First-principles data

Formula & Symmetry & Case & Functional & Result & observed \\
\hline
Ba₄PbSeI₂ & No. 10 & Cl substitutional on I (site 1 of 2), on 1 of 8 sublattice sites & HSE06 & calculated maximum bandgap in the neighbourhood of the Fermi energy 0.255 eV; calculated gap between the highest occupied and lowest unoccupied levels 0.255 eV & - \\
Sr₄N₂BrI & No. 166 & neutral Sr vacancy defect (site 1 of 2), supercell size: 32 atoms & r²SCAN & calculated maximum bandgap in the neighbourhood of the Fermi energy 1.665 eV; calculated gap between the highest occupied and lowest unoccupied levels 0.054 eV & - \\
Mg₂STe & No. 160 & neutral interstitial S, supercell size: 64 atoms & LDA & calculated maximum bandgap in the neighbourhood of the Fermi energy 1.478 eV; calculated gap between the highest occupied and lowest unoccupied levels 1.478 eV & - \\
VOF & No. 62 & N substitutional on O, on 1 of 8 sublattice sites & HISS & calculated maximum bandgap in the neighbourhood of the Fermi energy 3.912 eV; calculated gap between the highest occupied and lowest unoccupied levels 3.912 eV; net spin magnetization integrated over the cell 15 Bohr magnetons; maximum site-projected spin moment 1.705 Bohr magnetons & - \\
NaAg₂AlF₆ & No. 148 & - & LDA & calculated maximum bandgap in the neighbourhood of the Fermi energy 2.034 eV; calculated gap between the highest occupied and lowest unoccupied levels 2.034 eV & - \\
Sc₂In₃GaN₆ & No. 12 & - & HSE06 & calculated maximum bandgap in the neighbourhood of the Fermi energy 1.468 eV; calculated gap between the highest occupied and lowest unoccupied levels 1.468 eV & - \\
K₂Cr₂O₇ & No. 15 & neutral O vacancy defect (site 4 of 4), supercell size: 44 atoms & HSE06 & calculated maximum bandgap in the neighbourhood of the Fermi energy 2.896 eV; calculated gap between the highest occupied and lowest unoccupied levels 2.896 eV; net spin magnetization integrated over the cell 2 Bohr magnetons; maximum site-projected spin moment 1.495 Bohr magnetons & - \\
K₂PtC₆N₆ & No. 162 & Al substitutional on C, on 1 of 18 sublattice sites & r²SCAN+D3(BJ) & calculated maximum bandgap in the neighbourhood of the Fermi energy 1.821 eV; calculated gap between the highest occupied and lowest unoccupied levels 1.821 eV & - \\
HfZr₃S₈ & No. 10 & Se substitutional on S (site 2 of 4), on 1 of 24 sublattice sites & LDA & calculated maximum bandgap in the neighbourhood of the Fermi energy 0.728 eV; calculated gap between the highest occupied and lowest unoccupied levels 0.728 eV & - \\
CaScCuS3 & Cmcm & Y substituting for Sc, 1 in 6 & HSE06 & calculated maximum bandgap in the neighbourhood of the Fermi energy 1.947 eV; calculated gap between the highest occupied and lowest unoccupied levels 1.947 eV & - \\
wolframite-type ScNbO4 & P2/c & Na substituting for Sc, 1 in 4 & PBEsol & calculated maximum bandgap in the neighbourhood of the Fermi energy 3.445 eV; calculated gap between the highest occupied and lowest unoccupied levels 0.028 eV & undoped ScNbO4 (monoclinic wolframite-type, P2/c): band gap 4.8 eV (powder, UV-vis diffuse reflectance) \\
KAgSe & No. 129 & Pb substitutional on Ag, on 1 of 8 sublattice sites & LDA & calculated maximum bandgap in the neighbourhood of the Fermi energy 0.581 eV; calculated gap between the highest occupied and lowest unoccupied levels 0.000 eV & - \\
Cs2U2O7 & C2/m & - & HSE06 & calculated maximum bandgap in the neighbourhood of the Fermi energy 3.526 eV; calculated gap between the highest occupied and lowest unoccupied levels 3.526 eV & - \\
RbSO₂H & No. 12 & - & SCAN0 & calculated maximum bandgap in the neighbourhood of the Fermi energy 5.811 eV; calculated gap between the highest occupied and lowest unoccupied levels 5.811 eV & - \\
Ba6S5Te & C2/m & Sb substituting for Te, 1 in 4 & HSE06 & calculated maximum bandgap in the neighbourhood of the Fermi energy 1.074 eV; calculated gap between the highest occupied and lowest unoccupied levels 1.030 eV; net spin magnetization integrated over the cell 1 Bohr magnetons; maximum site-projected spin moment 0.599 Bohr magnetons & - \\
BeO & Pm-3n & - & HSE06 & calculated maximum bandgap in the neighbourhood of the Fermi energy 7.100 eV; calculated gap between the highest occupied and lowest unoccupied levels 7.100 eV & BeO (P63mc): band gap 10.6 eV \\
Bi₂Sb₂STe₅ & No. 8 & As substitutional on Te (site 5 of 5), on 1 of 15 sublattice sites & HSE06+D3(BJ) & calculated maximum bandgap in the neighbourhood of the Fermi energy 0.468 eV; calculated gap between the highest occupied and lowest unoccupied levels 0.000 eV & - \\
Hg₂AsCl₂ & No. 12 & - & r²SCAN & calculated maximum bandgap in the neighbourhood of the Fermi energy 1.702 eV; calculated gap between the highest occupied and lowest unoccupied levels 1.702 eV & - \\
Ge₇S₂Te₅ & No. 8 & - & r²SCAN0 & calculated maximum bandgap in the neighbourhood of the Fermi energy 1.213 eV; calculated gap between the highest occupied and lowest unoccupied levels 1.213 eV & - \\
CaCl2 & P42/mnm & In substituting for Ca, 1 in 8 & rVV10 & calculated maximum bandgap in the neighbourhood of the Fermi energy 2.620 eV; calculated gap between the highest occupied and lowest unoccupied levels 0.000 eV & undoped CaCl2 (Pnnm): band gap 10.5 eV (single crystal, XPS and quantum yield) \\
scheelite-type GdVO₄ & - & - & PBEsol & calculated maximum bandgap in the neighbourhood of the Fermi energy 2.798 eV; calculated gap between the highest occupied and lowest unoccupied levels 2.798 eV & - \\
wurtzite InAs & P63mc & Li substituting for In, 1 in 18 & HSE06 & calculated maximum bandgap in the neighbourhood of the Fermi energy 0.521 eV; calculated gap between the highest occupied and lowest unoccupied levels 0.000 eV & InAs (wurtzite, P63mc): band gap 0.44 eV (nanostructure, 300 K, polarized photocurrent spectroscopy) \\
LiBa₂AgP₂ & No. 187 & Pd substitutional on Li, on 1 of 4 sublattice sites & HSE06 & calculated maximum bandgap in the neighbourhood of the Fermi energy 0.795 eV; calculated gap between the highest occupied and lowest unoccupied levels 0.000 eV & - \\
Mg₂Cd₃STe₄ & No. 8 & Cu substitutional on Cd (site 1 of 3), on 1 of 9 sublattice sites & PBEsol & calculated maximum bandgap in the neighbourhood of the Fermi energy 1.053 eV; calculated gap between the highest occupied and lowest unoccupied levels 0.000 eV & - \\
Ag₂ZnI₄ & No. 31 & - & r²SCANh & calculated maximum bandgap in the neighbourhood of the Fermi energy 3.232 eV; calculated gap between the highest occupied and lowest unoccupied levels 3.232 eV & - \\
PtSiSb & No. 61 & - & HSE06 & calculated maximum bandgap in the neighbourhood of the Fermi energy 0.462 eV; calculated gap between the highest occupied and lowest unoccupied levels 0.462 eV & - \\
ZrSiC2 & P3m1 & - & PBEsol & calculated maximum bandgap in the neighbourhood of the Fermi energy 0.349 eV; calculated gap between the highest occupied and lowest unoccupied levels 0.349 eV & - \\
Zn₂TiO₄ & No. 95 & - & SCAN & calculated maximum bandgap in the neighbourhood of the Fermi energy 2.835 eV; calculated gap between the highest occupied and lowest unoccupied levels 2.835 eV & Zn2TiO4 (cubic inverse spinel, Fd-3m): optical gap 3.44 eV (direct Tauc plot, phase assigned within multiphase powder, diffuse reflectance Tauc plot) \\
BaBi₂F₁₂ & No. 2 & neutral F vacancy defect (site 3 of 6), supercell size: 30 atoms & SCAN0 & calculated maximum bandgap in the neighbourhood of the Fermi energy 3.719 eV; calculated gap between the highest occupied and lowest unoccupied levels 2.845 eV; net spin magnetization integrated over the cell 1 Bohr magnetons; maximum site-projected spin moment 0.269 Bohr magnetons & - \\